Simulation summary

[DFT (r2SCAN)] orthorhombic Ag3Zn [Pmmn, orthorhombic]: occupation n_4d per Ag atom = 9.9, mean energy of the filled silver 4d states measured from the Fermi level = -5.03 eV, occupation n_3d per Zn atom = 10, mean energy of the filled zinc 3d states measured from the Fermi level = -7.69 eV
[DFT (r2SCAN)] AgInS2 [R-3m]: Ag phonon band center = 79 1/cm, In phonon band center = 118 1/cm, S phonon band center = 256 1/cm
[r2SCAN+rVV10 shifted to the HSE06 gap] Nb3BrCl7 [Cm]: zero-frequency electronic refractive index = 2.61, high-frequency dielectric constant ε∞ = 6.82, index of refraction at 589 nm = 2.21, static electronic birefringence = 0.658, birefringence (λ = 589 nm) = 0.123, direct absorption onset at α = 1 μm⁻¹ = 1.28 eV
[DFT (r2SCAN)] Sc2MgHfP4 [P2/m]: real part ε1 of the complex permittivity for 633 nm light = 9.8, imaginary part of the dielectric constant at a wavelength of 633 nm = 14
[DFT (r2SCAN)] orthorhombic Ta3Ir5 [Cmmm, orthorhombic]: ΔHf = -0.66 eV atom⁻¹
[hybrid DFT (HSE06)] LiEuPSe4 [Ama2]: calculated energy band gap = 1.75 eV [expt.: optical gap = 2.0 eV (at an unstated temperature)]
[r2SCAN shifted to the HSE06 gap] trigonal RbInZrF6 [P-31c, trigonal]: direct absorption onset at α = 1 μm⁻¹ = 3.27 eV, calculated offset of the absorption onset above the band gap = 0.00 eV, direct absorption onset at α = 10 μm⁻¹ = 3.46 eV, direct-transition absorption coefficient α(589 nm) = 0.00 per μm, ideal solar cell efficiency for a 0.5 μm thick absorber with direct absorption only = 2.4 %
[r2SCAN+rVV10] SnTeSe4 [P2/m], at 300 K: intragranular κ_lat along the a axis (grain size 100 nm) = 3.2 W/(m·K), grain-interior phonon thermal conductivity parallel to b at 100 nm grain size = 3.9 W/(m·K), intragranular κ_lat along the c axis (grain size 100 nm) = 0.89 W/(m·K)
[DFT (r2SCAN)] tetragonal Ba2Au4In3Sn [P-4m2, tetragonal]: calculated energy band gap = 0.00 eV
[DFT (r2SCAN)] tetragonal Hf4AuIn3 [I4/mmm, tetragonal]: ΔHf = -0.30 eV atom⁻¹
[DFT (r2SCAN)] tetragonal YGaSn2 [I4/mmm, tetragonal]: interband ε2 at 0.5 eV = 71, interband ε2 at 0.75 eV = 54, interband ε2 at 1 eV = 53, interband ε2 at 1.25 eV = 50, interband ε2 at 1.5 eV = 44, interband ε2 at 2 eV = 37
[DFT (r2SCAN)] orthorhombic Ti5FeCo6 [Immm, orthorhombic]: partial DOS of Ti 3d states at EF per eV and Ti atom = 0.70, partial DOS of Fe 3d states at EF per eV and Fe atom = 0.30, partial DOS of Co 3d states at EF per eV and Co atom = 0.18
[r2SCAN+rVV10] In(101) coating on zircon-type HfSiO4(101) (remark: this method failed a lab check: a work of adhesion's change between two substrates): work of separation W_sep = 0.910 J m-2, work of adhesion (lesser of the work of separation and twice the metal surface energy) = 0.907 J m-2
[hybrid DFT (HSE06)] ramsdellite-type TiO2, Lu_Ti center, on 1 of 8 sublattice sites: substitution energy E_sub = 2.05 eV
[optB86b-vdW] monoclinic Sr3Ag11 [C2/m, monoclinic], Y_Sr center (16-fold site), on 1 of 6 sublattice sites: D(E) averaged from about 0.4 eV below to about 0.4 eV above EF = 0.371 states/eV per atom
[DFT (r2SCAN)] trigonal RhPtCu [P3m1, trigonal]: density of states at the Fermi level with spin-orbit coupling = 0.94 per eV per atom, cohesion energy calculated with SO coupling = 4.81 eV atom⁻¹